Calculated properties

r2SCAN+rVV10 gives a-Si₀.₅₈B₀.₂₁Ca₀.₂₁O₁.₀₄N₀.₄₃ (remark: a learned potential made the glass) a speed of sound (longitudinal) of 6.72 km/s and a transverse sound velocity v_t of 3.68 km/s. r2SCAN+rVV10 gives amorphous Si80B20 oxynitride with 80% N (remark: a learned potential made the glass) a speed of sound (longitudinal) of 9.63 km/s and a transverse sound velocity v_t of 5.57 km/s. DFT (PBEsol) predicts that Laves phase CsBi₂ has a longitudinal sound speed c_l of 2.40 km/s, a v_T of 1.20 km/s and a Debye temperature of 120 K. Measurements on CsBi2 (Fd-3m) find a Debye temperature of 123 K (single crystal, calorimetric, low-temperature specific heat).